F5 In1 Ti1 (Immm, #71) / r2SCAN+U (remark: elastically unstable) / C44 1.1 GPa / C55 -1.4 GPa / C66 12.8 GPa
Al1 Ba2 Ca1 Ge2 (Ibam, #72) / DFT (r2SCAN) / ⟨V_Bader⟩(Ba) 33.8 Å³ / ⟨V_Bader⟩(Ca) 15.6 Å³ / ⟨V_Bader⟩(Al) 13.4 Å³ / ⟨V_Bader⟩(Ge) 43.0 Å³
Cr1 Pt12 Zn3 (P4/mmm, #123), ε_biax = -1.5% in the (001) plane / DFT (r2SCAN) / net magnetic moment μ 0.17 μB per atom
cubic CaS(100)/cubic Si(100) / r2SCAN+rVV10 with HSE06 band edges / valence band step from Si to CaS -1.85 eV / conduction band step from Si to CaS 0.433 eV
Cu3Pd13S7 (R3m) / DFT (r2SCAN) / principal EFG component V_zz at the Cu site 0.64 ×10²¹ V/m² / (V_xx − V_yy)/V_zz at the Cu site 0.90 / unsigned quadrupole coupling constant (QCC) of Cu 3.40 MHz / Cu NQR frequency ν_NQR (highest line) 1.92 MHz
Cu1 F1 S1 Sr1 (P4/nmm, #129) / hybrid DFT (HSE06) / calculated direct gap E_g,dir 3.072 eV; vs experiment: band gap 3.1 eV
Au1 In4 Pt3 Sr2 (P-4m2, #115) / DFT (r2SCAN) / n(Pt 5d) per atom summed over filled states 9.2 / occupied Pt 5d band center relative to the Fermi level -3.02 eV / n(Au 5d) per atom summed over filled states 9.7 / occupied Au 5d band center relative to the Fermi level -4.95 eV / n(In 5s) per atom summed over filled states 1.3 / occupied In 5s band center relative to the Fermi level -5.76 eV
LiSi2N3 (Cmc21), N vacancy, site 4a at 0 0.23 0.57 / r2SCAN with HSE06 band edges (remark: further charges may be stable) / (+1/+3) defect level above the top of the valence band 0.30 eV / (+1/+3) defect level below the bottom of the conduction band 6.21 eV / (0/+1) defect level above the top of the valence band 3.92 eV / (0/+1) defect level below the bottom of the conduction band 2.59 eV / (-1/0) defect level above the top of the valence band 4.49 eV / (-1/0) defect level below the bottom of the conduction band 2.02 eV
La3 N6 Nb2 (I4/mmm, #139) / DFT (r2SCAN) / absorption cross section per unit volume of a small sphere in water from 400 to 700 nm 5.1 μm²/μm³ / absorption cross section per unit volume of a small sphere in water from 700 to 1350 nm 8.8 μm²/μm³
CuNi6O12 (Imm2), (130) surface / DFT (r2SCAN) / specific surface energy 0.84 J m⁻²
Al1 Fe1 Ga1 (I4mm, #107) / DFT (r2SCAN) / nearest-neighbour bond length d(Fe–Al) 2.53 angstrom / nearest-neighbour bond length d(Fe–Ga) 2.53 angstrom
calcium nitride (R-3c, #167) / DFT (r2SCAN) / volume per atom 18.1 A^3/atom
Sb3 Se4 (R-3m, #166), two-dimensional (2D) nanosheet, 2-layer stack / r2SCAN+D3(BJ) / cleavage energy 0.34 J m⁻²
Bi1 Cl2 La1 O2 (P4mm, #99) / DFT (PBEsol) (remark: doubtful) / m_h* (harmonic average over directions) 1.795 m0
Cr2 O8 Rb2 Sr1 (R-3m, #166) / DFT (r2SCAN) (remark: has imaginary modes) / minimum phonon frequency (negative if imaginary) -61 cm-1 / upper limit of the phonon spectrum 1017 cm-1 / highest zone-centre LO frequency 1017 cm-1
ferropseudobrookite (iron dititanate) / DFT (PBEsol) / net magnetic moment μ 0.50 μB per atom
N4 Sr1 W1 Zn2 (I-42m, #121), negative charge carriers (e⁻) / HSE06+SOC / (S²σ/τ)_max at room temperature 6.9 ×10¹⁰ W/(m K² s) / (S²σ/τ)_max at T = 600 K 22 ×10¹⁰ W/(m K² s) / (S²σ/τ)_max at T = 900 K 39 ×10¹⁰ W/(m K² s)
hexagonal zirconium monophosphide (P6_3/mmc, #194) / DFT (r2SCAN) / mass per unit volume 5.42 g/cm³ / decomposition energy (negative if stable) -266 meV atom⁻¹ / atomization energy per atom 6.10 eV atom⁻¹ / density of states at the Fermi energy 0.31 per eV per atom; vs experiment: density 5.57 g/cm³ (β, X-ray)
Ca1 Pd1 Zn11 (C2/m, #12) / DFT (r2SCAN) / resistivity–mean free path product along the worst axis 14.1 ×10⁻¹⁶ Ω m²
Al2 Cu4 Fe1 Zn1 (P4/mmm, #123) / DFT (r2SCAN) / Fe atomic magnetic moment μ(Fe) 2.86 μB
Co5 Ga2 Mn1 (I4/mmm, #139), ε_biax = +1% in the (110) plane / DFT (PBEsol) / net magnetic moment μ 1.12 μB per atom
Ge1 La6 S2 Se3 (C2/m, #12) / r2SCAN+rVV10 / imaginary part of the interband dielectric function at 3 eV 4.4 / imaginary part of the interband dielectric function at 5 eV 7.0
Ca5 F1 P3 (P6_3/mcm, #193), valence-band holes / r2SCAN+SOC / (S²σ/τ)_max at room temperature 2.1 ×10¹⁰ W/(m K² s) / (S²σ/τ)_max at T = 600 K 5.7 ×10¹⁰ W/(m K² s) / (S²σ/τ)_max at T = 900 K 10 ×10¹⁰ W/(m K² s)
Cs2LiInF6 (P-3m1), +1.5% shear strain between [11-20] and [0001] / PET-OMAD-S (machine-learned potential) / lowest ω_opt(Γ) (< 0 if imaginary) 39.01 cm-1